{"formula": "FeTaTe3", "sg": "P21/m", "xc": "r2SCAN+rVV10", "rms displacement along one axis at 298 K (Fe) [Å]": 0.103, "rms displacement along one axis at 298 K (Ta) [Å]": 0.091, "rms displacement along one axis at 298 K (Te) [Å]": 0.099}
{"formula": "ordered CdTe0.25S0.75", "sg": "P-43m", "xc": "r2SCAN, for its lowest face", "surface energy [J/m²]": 0.36}
{"formula": "Ca5AuSi2", "sg": "I4/mcm", "xc": "DFT (r2SCAN)", "resistivity times mean free path along worst axis [×10⁻¹⁶ Ω m²]": 37.6}
{"formula": "Nb2RhGa3", "sg": "P63/mmc", "xc": "DFT (r2SCAN)", "plasma frequency [eV]": 3.08, "rms Fermi velocity [×10⁵ m/s]": 3.49, "resistivity times mean free path [×10⁻¹⁶ Ω m²]": 19.7, "lowest plasma frequency [eV]": 2.89, "highest plasma frequency [eV]": 3.42, "resistivity times mean free path along best axis [×10⁻¹⁶ Ω m²]": 15.2}
{"formula": "CaSn2S3", "sg": "I4/mmm", "xc": "DFT (r2SCAN)", "energy above hull [meV/atom]": 75, "cohesive energy [eV/atom]": 3.98, "density [g/cm³]": 4.27, "formation energy with spin-orbit coupling [eV/atom]": -1.062}
{"formula": "La2IrZn3Ga4", "sg": "P-4m2", "xc": "DFT (r2SCAN)", "states at Fermi level with spin-orbit coupling [per eV per atom]": 0.45}
{"formula": "LiFeCr4S8", "sg": "P-1", "xc": "hybrid DFT (HSE06)", "calculated least direct gap [eV]": 1.02}
{"formula": "ordered Hf0.5Zr0.5Si", "sg": "Pmc21", "xc": "DFT (r2SCAN)", "quadrupole coupling size (Zr) [MHz]": 7.32, "highest NQR line (Zr) [MHz]": 2.20}
{"formula": "TaVMn2Ir2Al2", "sg": "P-4m2", "case": "neutral Al-on-Mn antisite, 32-atom cell", "xc": "MS-PBEl", "density of states within about 0.4 eV of the Fermi level [states/eV per atom]": 0.484}
{"formula": "Ga2SiSe", "sg": "I-42d", "xc": "DFT (r2SCAN)", "remark": "signs depend on the cell's orientation", "second-harmonic coefficient (d14) [pm/V]": -103}
{"formula": "SrZn2As2", "sg": "P-3m1", "case": "holes", "xc": "r2SCAN + spin-orbit coupling", "remark": "The undoped crystal's own electrons and holes change the coefficient by 10 μV/K or more up to 10¹⁹ per cm³ at 900 K, and the second set's often at heavier doping and lower temperature too. Those values hang on the gap, and on giving electrons and holes the same relaxation time. r2SCAN usually makes a gap too narrow. HSE06 gives these bands a gap of 1.05 eV", "highest power factor over relaxation time (with a coefficient of at least 100 microvolt per K, 300 K) [×10¹⁰ W/(m K² s)]": 4.4, "highest power factor over relaxation time (with a coefficient of at least 100 microvolt per K, 600 K) [×10¹⁰ W/(m K² s)]": 14, "highest power factor over relaxation time (with a coefficient of at least 100 microvolt per K, 900 K) [×10¹⁰ W/(m K² s)]": 31}
{"formula": "orthorhombic Zr2Se(010) deposited on zircon-type YVO4(100)", "xc": "r2SCAN+rVV10", "remark": "this method failed a lab check: work of separation", "work of separation [J/m²]": 2.35}
{"formula": "AgInAlSe4", "sg": "I-4", "xc": "hybrid DFT (HSE06)", "calculated band gap [eV]": 0.00}
{"formula": "Ag2Mo2O7", "sg": "P-1", "case": "+2% biaxial strain in the (100) plane", "experiment": "unstrained Ag2Mo2O7 (P-1): band gap = 2.63 eV (diffuse reflectance)", "xc": "r2SCANh", "calculated band gap [eV]": 3.15}
{"formula": "K2SnBr6", "sg": "P21/c", "xc": "hybrid DFT (HSE06)", "calculated least direct gap [eV]": 2.90, "calculated band gap with spin-orbit coupling [eV]": 2.82}
{"formula": "SrCu4Al8", "sg": "I4/mmm", "xc": "DFT (r2SCAN)", "remark": "metallic, and in good metals electrons carry most of the heat", "bulk over shear modulus": 1.38, "longitudinal sound speed [km/s]": 6.55, "transverse sound speed [km/s]": 3.98, "mean sound speed [km/s]": 4.39, "Debye temperature [K]": 525, "minimum lattice thermal conductivity [W/(m K)]": 1.3}
{"formula": "AlV2O4", "sg": "Pmma", "xc": "DFT (r2SCAN)", "bulk modulus [GPa]": 188}
{"formula": "tetragonal PbF4(001) deposited on hexagonal LiO(10-12)", "xc": "r2SCAN+rVV10", "work of separation [J/m²]": 2.36, "shortest distance across [Å]": 1.78, "interface dipole [eV]": 2.93}
{"formula": "Mg2Ga2S3Te2", "sg": "P-3m1", "xc": "r2SCAN+D3(BJ)", "mean electron mass [m_e]": 0.30}
{"formula": "Hf5MnRu4", "sg": "P4/mmm", "xc": "DFT (r2SCAN)", "states at Fermi level with spin-orbit coupling [per eV per atom]": 0.32, "cohesive energy with spin-orbit coupling [eV/atom]": 6.48}
{"formula": "CsMgCrF6", "sg": "P312", "xc": "r2SCAN+U", "field gradient Vzz (Cs) [×10²¹ V/m²]": -14.1, "field gradient's asymmetry (Cs)": 0.00, "quadrupole coupling size (Cs) [MHz]": 1.17, "highest NQR line (Cs) [MHz]": 0.250, "field gradient Vzz (Mg) [×10²¹ V/m²]": 0.55, "field gradient's asymmetry (Mg)": 0.00}
{"formula": "ordered GaP0.2As0.8", "sg": "Imm2", "case": "+3% biaxial strain in the (001) plane", "xc": "DFT-LDA", "energy relative to the unstrained cell [meV/atom]": 14.23, "mean in-plane stress, positive in tension [GPa]": 3.357}
{"formula": "B5N3PAs", "sg": "Imm2", "case": "+4.5% biaxial strain in the (100) plane", "xc": "hybrid DFT (HSE06)", "calculated band gap [eV]": 0.83}
{"formula": "FePtAl2", "sg": "P4/mmm", "xc": "DFT (r2SCAN)", "states at Fermi level with spin-orbit coupling [per eV per atom]": 0.28, "cohesive energy with spin-orbit coupling [eV/atom]": 4.88}
{"formula": "Rb2MnSe3", "sg": "Cmcm", "xc": "r2SCAN+rVV10", "quadrupole coupling size (Mn) [MHz]": 12.8, "highest NQR line (Mn) [MHz]": 3.82}
{"formula": "ZrNi3Si2", "sg": "P6/mmm", "xc": "DFT (r2SCAN)", "states at the Fermi level per eV per atom of its element (Zr 4d)": 0.63, "states at the Fermi level per eV per atom of its element (Ni 3d)": 0.32, "states at the Fermi level per eV per atom of its element (Si 3p)": 0.16}
{"formula": "Zn2Sn2Sb3As", "sg": "C2", "xc": "r2SCAN+rVV10", "net moment [μB/atom]": 0.00}
{"formula": "La2RuCu2", "sg": "C2/m", "xc": "DFT (r2SCAN)", "reflectance (450 nm) [%]": 55, "reflectance (550 nm) [%]": 57, "reflectance (633 nm) [%]": 57, "reflectance (650 nm) [%]": 57}
{"formula": "Na3AuSe2", "sg": "R-3c", "xc": "WC", "bulk modulus [GPa]": 26}
{"formula": "BaMoF5", "sg": "C2/c", "xc": "r2SCAN+U", "mean electron mass [m_e]": 1.20}
{"formula": "NdVO3", "sg": "P-1", "xc": "r2SCAN+U", "energy of formation [eV/atom]": -3.22}
{"formula": "Ta6Nb3Te2S3", "sg": "P21/m", "xc": "DFT (r2SCAN)", "nearest neighbours (Nb–S) [Å]": 2.48, "nearest neighbours (Ta–S) [Å]": 2.48, "nearest neighbours (Ta–Ta) [Å]": 2.83, "nearest neighbours (Ta–Te) [Å]": 2.86}